La₂Zr₂O₇ (110) (Fd3̄m) on top of HoNiSb (110) (F4̄3m) was studied in r2SCAN+rVV10, where its separation work equals 0.934 J/m2, its d_min (film–substrate) equals 1.98 Å and its interface dipole potential equals -1.64 eV. Within r2SCAN+U, Pu(OH)2Cl (P21/m) is found to have a chlorine electric field gradient (V_zz) of 2.32 ×10²¹ V/m², an asymmetry parameter η of the Cl EFG tensor of 0.77, a modulus of the chlorine nuclear quadrupole coupling e²Qq/h of 4.59 MHz and a highest Cl NQR frequency of 2.51 MHz. U₂Co₃Si (#194) was studied in HSE06, where its net magnetization equals 0.37 Bohr magnetons per atom. Within r2SCAN+U+rVV10, dittmarite-type NH₄NiPO₄·H₂O is found to have an E_f of -1.33 eV/atom. Within HSE06, RbVBr₃ (#194) is found to have a max. abs. magnetic moment per V atom (within atomic spheres) of 2.54 μB. In the lab, it shows an ordered moment of 1.5 μB (hexagonal, for V, extrapolated to 0 K). A (105) slab of Zr₂Ag (#139) was studied in r2SCAN+rVV10, where its γ_surf equals 1.88 J/m2. Within PBEsol, magnesium sulphide (MgS) (#186) (initial structure: P63mc) (remark: doubtful: two programs disagree under PBEsol; without LO-TO splitting) is found to have a highest phonon wavenumber at q = 0 (without LO–TO splitting) of 394 cm⁻¹. Experimentally, MgS (Fm-3m) has a highest zone-centre phonon of 240 cm⁻¹ (infrared spectroscopy). The 193Ir Mössbauer spectrum of ScCoIr2B2 (Cmmm) was studied in r²SCAN, where its δ_IS (Ir, rel. to Ir metal) equals 0.21 mm/s. Within r²SCAN, MgRh6SiAs3 (P-6m2) is found to have a N_4d(E_F) of Rh in states/(eV·Rh atom) of 0.54, a N_3p(E_F) of Si in states/(eV·Si atom) of 0.13, a N_4s(E_F) of As in states/(eV·As atom) of 0.053 and a N_4p(E_F) of As in states/(eV·As atom) of 0.28. Y₃Ru₂Ni (#123) was studied in r²SCAN, where its room-temperature resistivity equals 7.2 μΩ cm. Within r²SCAN, PtAgAu (#156) is found to have a real permittivity ε′ at 633 nm of -11 and an imaginary part of the dielectric function at 633 nm of 16. RbBiZnS₃ (#11) was studied in r²SCAN, where its r2SCAN band gap without spin-orbit coupling equals 2.32 eV.